Simulation summary

amorphous Si-Sr-B-O-N (cation ratio Si:Sr:B = 63:24:13, N/(N+O) = 0.55)
functional: r²SCAN+rVV10
remark: a learned potential made the glass
mean bond length: 2.033 Å
formation energy: -1.959 eV/atom

Sr₃As₄ in Fdd2, at a temperature of 300 K
functional: r²SCAN+rVV10
frequency below which heat is carried (50%): 37 cm-1
frequency below which heat is carried (90%): 84 cm-1

Sr₃Bi₂O₈ in R3̄m
functional: HISS+SOC
volume: 16.6 Å³ per atom

Sr₂La₂MgRuO₈ in P4/mmm
functional: r2SCAN
electrons per atom (filled shells, La 5d): 1.2
band centre from the Fermi level (filled shells, La 5d): -3.19 eV
electrons per atom (filled shells, La 4f): 0.2
band centre from the Fermi level (filled shells, La 4f): -2.42 eV
electrons per atom (filled shells, Ru 4d): 5.9
band centre from the Fermi level (filled shells, Ru 4d): -4.03 eV

BaSr₂Au₄ in I4̄2d
functional: r2SCAN
states at the Fermi level: 0.40 per eV per atom

AuInSe2 in P-421m
functional: r²SCAN+rVV10
band centre from the valence band top (filled shells, Se 4p): -2.52 eV

Ru₄Si₃(001) (Pnma) on ZrB₁₂(100) (Fm3̄m)
functional: r²SCAN+rVV10
work of separation: 3.43 J/m²
shortest distance across: 1.98 Å
contact potential: -0.32 eV

HfVAl₆ in P4/mmm
functional: PBEsol
lowest optical phonon at the zone centre (negative if imaginary): 135.7 cm⁻¹
resistivity from phonons at 300 K (in the basal plane): 17.78 μΩ cm
resistivity from phonons at 300 K (along c): 26.70 μΩ cm
electron-phonon coupling constant λ: 0.115
electrons' mean free path at 300 K: 15.05 nm

TlHgIF₂ in P2₁/m
functional: r²SCAN+rVV10
energy above hull: 38 meV/atom
cohesive energy: 2.60 eV/atom
density: 7.75 g/cm³
formation energy with spin-orbit coupling: -1.293 eV/atom

ZnTe(110) (F4̄3m)/InGaSb₂(100) (P4̄m2) [zincblende (110)] heterojunction, fit 3
functional: HSE06
remark: this method missed its lab check
valence offset (film less substrate): -0.82 eV
conduction offset (film less substrate): 1.10 eV

InGaSe₃ in Cmc2₁
functional: r²SCAN+rVV10 and r²SCAN
remark: signs depend on the cell's orientation
piezoelectric stress coefficient (e15): 0.11 C/m²
piezoelectric stress coefficient (e24): 0.05 C/m²
piezoelectric stress coefficient (e31): 0.01 C/m²
piezoelectric stress coefficient (e32): 0.01 C/m²
piezoelectric stress coefficient (e33): -0.18 C/m²

MgZnSn₂As₄ in I4̄
functional: r²SCAN with spin–orbit coupling
remark: The undoped crystal's own electrons and holes change the coefficient by 10 μV/K or more up to 10¹⁹ per cm³ at 900 K, and the second set's often at heavier doping and lower temperature too. Those values hang on the gap, and on giving electrons and holes the same relaxation time. r2SCAN usually makes a gap too narrow. HSE06 gives these bands a gap of 0.93 eV
undoped Seebeck coefficient with scattering by density of states (300 K): -944 μV/K
undoped Seebeck coefficient with scattering by density of states (600 K): -456 μV/K
undoped Seebeck coefficient with scattering by density of states (900 K): -294 μV/K

Ca4GaBi in C2/c
functional: r2SCAN
magnetisation: 0.059 T
spin polarisation at Fermi level: 1 %

BaCu₃Al₂ in Cmcm
functional: r2SCAN
unscreened plasma energy of free electrons: 3.37 eV
least unscreened plasma energy over polarisations: 2.88 eV
lowest plasmon: 11.02 eV
plasmonic quality −ε1/ε2 at 633 nm: 0.08
sunlight absorbed by an opaque piece: 41 %
daylight through a 10 nm film: 27 %

Ag₆InBi in Pmm2
functional: r2SCAN
mean interband ε2 from 800 to 2500 nm: 42

GaAl₅As₅Sb in P3m1
functional: r2SCAN
lattice constant a: 4.073 Å
lattice constant c: 19.95 Å

HfCu4Cd in F-43m
functional: PBEsol
volume: 13.9 Å³ per atom

TiRu₂P₃ in P2₁/m
functional: r²SCAN+rVV10
net magnetic moment: 0.00 μB per atom

GaAl₃O₆ in R3̄
functional: r2SCAN
distance to the next valence band: 0.00 eV

Cu3TeS2 in C2/m
functional: r2SCAN
states at the Fermi level per eV per atom of its element (Cu 3d): 0.37
states at the Fermi level per eV per atom of its element (Te 5s): 0.011
states at the Fermi level per eV per atom of its element (Te 5p): 0.78
states at the Fermi level per eV per atom of its element (S 3p): 0.55

Zr₃CoB₇ in Cmcm
functional: r2SCAN
colour CIELAB (L*): 75
colour CIELAB (a*): 1
colour CIELAB (b*): 5
colour CIELAB (C*): 5

CoPt6Al in P4/mmm
functional: PBEsol
formation energy: -0.36 eV per atom

CaLaFeMoO₆ in P2₁
functional: r²SCAN+U
shear modulus: 75 GPa
Young's modulus: 197 GPa

kyanite (Al₂SiO₅)
functional: r2SCAN
volume: 9.2 Å³ per atom
expt.: volume = 9.14 Å³/atom (diffraction)